Simulation summary

Crystal & Symmetry & Theory & Result & observed \\
\hline
Mn2B (dimanganese boride) & I4/mcm, tetragonal & DFT-PBEsol & lowest optical-branch frequency at the BZ center (negative for an imaginary mode) 242.6 cm-1; average linear thermal expansion coefficient at 300 K 6.545 ppm/°C; Grüneisen parameter at 300 K 1.755; heat capacity Cp at 300 K 60.09 J/(mol K); S(298.15 K) 51.24 J/(mol K) & standard entropy 66.4 J/(mol K) (tetragonal, 298 K) \\
ordered Cd0.75Mg0.25S & P-4m2, tetragonal & DFT-PBEsol & lowest optical-branch frequency at the BZ center (negative for an imaginary mode) 47.15 cm-1; average linear thermal expansion coefficient at 300 K 4.120 ppm/°C; Grüneisen parameter at 300 K 0.478; heat capacity Cp at 300 K 45.76 J/(mol K); S(298.15 K) 67.30 J/(mol K) & - \\
antiperovskite Ca3PbO & Pm-3m & DFT-PBEsol & lowest optical-branch frequency at the BZ center (negative for an imaginary mode) 99.80 cm-1; average linear thermal expansion coefficient at 300 K 15.50 ppm/°C; heat capacity Cp at 300 K 118.00 J/(mol K); S(298.15 K) 162.85 J/(mol K) & - \\
C2 Hf1 Ta1 & P-3m1, trigonal & DFT-PBEsol & lowest optical-branch frequency at the BZ center (negative for an imaginary mode) 47.62 cm-1; average linear thermal expansion coefficient at 300 K 5.779 ppm/°C; CTE perpendicular to c at 300 K 4.978 ppm/°C; linear thermal expansivity along c at 300 K 7.382 ppm/°C; Grüneisen parameter at 300 K 1.717; heat capacity Cp at 300 K 79.76 J/(mol K) & C2 Hf1 Ta1 (alloy, Fm-3m): linear thermal expansion coefficient 7.41 10⁻⁶/K (95.7% dense, 298 to 2273 K) \\
2H-silver indium oxide (AgInO2) & P6_3/mmc, hexagonal & DFT-PBEsol & lowest optical-branch frequency at the BZ center (negative for an imaginary mode) 28.87 cm-1; average linear thermal expansion coefficient at 300 K 6.433 ppm/°C; CTE perpendicular to c at 300 K 8.271 ppm/°C; linear thermal expansivity along c at 300 K 2.758 ppm/°C; Grüneisen parameter at 300 K 0.975; heat capacity Cp at 300 K 83.04 J/(mol K) & - \\
marcasite-type FeSe2 & Pnnm & DFT-PBEsol & lowest optical-branch frequency at the BZ center (negative for an imaginary mode) 149.5 cm-1; average linear thermal expansion coefficient at 300 K 8.496 ppm/°C; Grüneisen parameter at 300 K 1.512; heat capacity Cp at 300 K 68.25 J/(mol K); S(298.15 K) 76.53 J/(mol K) & heat capacity 72.9 J/(mol K) (298.15 K, quoted from a thermodynamic data assessment), standard entropy 86.91 J/(mol K) (298.15 K, evaluated compilation) \\
B19 WIr & - & PET-OMAD-S (machine-learned potential) & lowest optical-branch frequency at the BZ center (negative for an imaginary mode) 84.39 cm-1; average linear thermal expansion coefficient at 300 K 5.679 ppm/°C; Grüneisen parameter at 300 K 2.106; heat capacity Cp at 300 K 48.32 J/(mol K); S(298.15 K) 70.14 J/(mol K) & - \\
NiAs-type TiAs & P63/mmc & DFT-PBEsol & lowest optical-branch frequency at the BZ center (negative for an imaginary mode) 189.5 cm-1; average linear thermal expansion coefficient at 300 K 8.044 ppm/°C; CTE perpendicular to c at 300 K 5.678 ppm/°C; linear thermal expansivity along c at 300 K 12.78 ppm/°C; Grüneisen parameter at 300 K 1.315; heat capacity Cp at 300 K 47.38 J/(mol K) & - \\